Crystal & Space group & Case & Theory & Remark & Result & measured \\
\hline
layered perovskite Sr$_2$Nb$_2$O$_7$ & Cmc2$_1$ & - & r²SCAN+rVV10 & - & volume 14 Å³/atom & volume 13.58 Å³/atom (diffraction) \\
clausthalite (PbSe) & - & - & PBEsol & - & a 6.106 Å; D$_{calc}$ 8.348 g/cm³; nearest-neighbor distance averaged over all atoms 3.053 Å; mean separation ⟨d⟩ between selenium and its 6 closest neighbors 3.053 Å & a = 6.117 Å (cubic), density 8.1 g/cm³ (300 K) \\
BaLaAs2S6 & P21/c & - & r²SCAN+rVV10 & - & energy above the convex hull 0.0 meV/atom; cohesive energy of the solid 4.40 eV per atom; D$_{calc}$ 4.17 g/cm³ & - \\
Rb$_2$Pu$_2$F$_7$ & Cmmm & - & r²SCAN+U & - & magnetic moment on the plutonium atom 4.83 Bohr magnetons & - \\
MgSO4 & I-4 & -0.5% uniaxial strain along [001] & mBJ & - & calculated min. direct gap 10.30 eV & - \\
monoclinic HfO$_2$ & P2$_1$/c & Mg$_\text{Hf}$ & r²SCAN with HSE06 band edges & further charges may be stable & (-/2-) defect level above the top of the valence band 1.31 eV; (-/2-) defect level below the bottom of the conduction band 4.37 eV & - \\
Ta3N & P6322 & (11-21) surface & r²SCAN & - & E$_{surf}$ 2.5 J m-2 & - \\
Mg$_2$ZnAl$_3$ & P6$_3$/mmc & - & phonons alone in r²SCAN, at 300 K & - & electron MFP at 300 K from r²SCAN 10.0 nm & - \\